Computed values

[DFT-r2SCAN] monoclinic Cu₂SiS₃: total (electronic + ionic) dielectric constant = 9.7
[DFT-PBEsol] Ga2SSe2 [I41md]: total (electronic + ionic) dielectric constant = 8.5
[r²SCAN+U and HSE06] CaTiW(PO4)3 [Cc]: total (electronic + ionic) dielectric constant = 8.1
[DFT-PBEsol] orthorhombic NaCaClBr₂ [Cmcm, orthorhombic]: total (electronic + ionic) dielectric constant = 11.1
[DFT-r2SCAN] monoclinic lead sesquioxide (Pb₂O₃) [P2₁/c, monoclinic], under 8 GPa pressure: total (electronic + ionic) dielectric constant = 29.0; vs lab value: Pb2O3 (P21/c) at ambient pressure: static permittivity 15 (powder, 300 K, dielectric measurement)
[DFT-r2SCAN] rhombohedral CaGeF₆ [R3̄, rhombohedral]: total (electronic + ionic) dielectric constant = 4.9
[DFT-r2SCAN] triclinic BaGa₂SiS₆ [P1, triclinic]: total (electronic + ionic) dielectric constant = 12.2
[r²SCAN and HSE06] Gd2Mo3O12 [P-421m]: total (electronic + ionic) dielectric constant = 8.4; vs lab value: Gd2Mo3O12 (Pba2): static permittivity 10 (298 K, unclamped)
[r²SCAN and r²SCAN+rVV10] Ba3Sr3As4P2 [P-62m]: total (electronic + ionic) dielectric constant = 12.1
[r²SCAN, with HSE06's ε∞] trigonal Li₂VHO₂ [P3̄m1, trigonal]: total (electronic + ionic) dielectric constant = 13.2
[r²SCAN+U and HSE06] monoclinic nickel metavanadate (NiV₂O₆) [C2/c, monoclinic]: total (electronic + ionic) dielectric constant = 8.5
[DFT-r2SCAN] ZnO [P63mc]: total (electronic + ionic) dielectric constant = 9.2; vs lab value: ZnO (wurtzite, P63mc): static permittivity 9
[r²SCAN+U, with HSE06's ε∞] orthorhombic manganese niobate (MnNb₂O₆) [Pbcn, orthorhombic]: total (electronic + ionic) dielectric constant = 22.7; vs lab value: static permittivity 22.4 (ceramic, microwave frequency)
[DFT-r2SCAN] monoclinic Ca₂AlNbO₆ [P2₁/c, monoclinic]: total (electronic + ionic) dielectric constant = 23.5; vs lab value: static permittivity 27 (ceramic, at 7.02 GHz)
[DFT-r2SCAN] Ga7P4As3 [R3m], on the lattice of Al7P4As3: total (electronic + ionic) dielectric constant = 12.4
[r²SCAN and r²SCAN+rVV10] triclinic ZnIn₃AsTe₄ [P1, triclinic]: total (electronic + ionic) dielectric constant = 12.3